rutile FeF2 (P42/mnm): calculated and measured properties

Highest zone-center phonon (calculated without LO-TO splitting)
- calculated, r2SCAN+U: 503 cm⁻¹
- calculated, r²SCAN: 508.2 cm⁻¹
- calculated, PBEsol: 482 cm⁻¹
- calculated, SevenNet-0 (machine-learned potential): 364.6 cm⁻¹
- calculated, MACE-MPA-0 (machine-learned potential): 396.6 cm⁻¹
- calculated, PBE: 459.7 cm⁻¹
- experiment: 496 cm⁻¹ (polarized Raman scattering at room temperature)

Magnon bandwidth
- calculated, r2SCAN+U fit to orders: 11 meV
- calculated, r2SCAN+U: 11 meV
- experiment: 9.79 meV (highest magnon energy, by inelastic neutron scattering)

Lattice constant a
- calculated, rev-vdW-DF2: 4.671 Å
- calculated, r2SCAN0: 4.67 Å
- calculated, HSE06: 4.721 Å
- calculated, B3LYP: 4.75 Å
- calculated, r2SCANh: 4.663 Å
- calculated, PBEsol: 4.65 Å
- calculated, PBE: 4.726 Å
- calculated, r²SCAN: 4.652 Å
- calculated, MS2: 4.67 Å
- calculated, r2SCAN+U: 4.704 Å
- calculated, vdW-DF3-opt2: 4.657 Å
- calculated, PBE0: 4.72 Å
- calculated, BEEF-vdW: 4.782 Å
- calculated, optB88-vdW: 4.678 Å
- experiment: 4.696 Å (experiment column)
- experiment: 4.697 Å (rutile)

Néel temperature
- calculated, r2SCAN+U: 58 K
- calculated, r2SCAN+U fit to orders, Monte Carlo: 58 K
- experiment: 78.4 K (rutile)

Cohesive energy
- calculated, r2SCAN+rVV10: 4.62 eV/atom
- calculated, PBE: 4.32 eV/atom
- calculated, r²SCAN: 4.51 eV/atom
- calculated, RPA, on the r2SCAN+U structure: 4.29 eV/atom
- experiment: 4.29 eV per atom (heats of formation)

C12
- calculated, PBE: 83.9 GPa
- calculated, RPBE: 70.6 GPa
- calculated, r²SCAN: 97.2 GPa
- calculated, rev-vdW-DF2: 92.5 GPa
- calculated, optB86b-vdW: 94.8 GPa
- calculated, optB88-vdW: 94.6 GPa
- calculated, r2SCAN0: 103 GPa
- calculated, r2SCAN+rVV10: 105 GPa
- calculated, PBE0: 92.8 GPa
- calculated, HSE06: 92.2 GPa
- calculated, revTPSS: 89.3 GPa
- calculated, PBEsol: 68.4 GPa
- calculated, vdW-DF-cx: 93.2 GPa
- calculated, LAK: 98.7 GPa
- experiment: 98.72 GPa (1.5 K)
- experiment: 98.7 GPa (at 1.5 K)
- experiment: 92.75 GPa (298 K)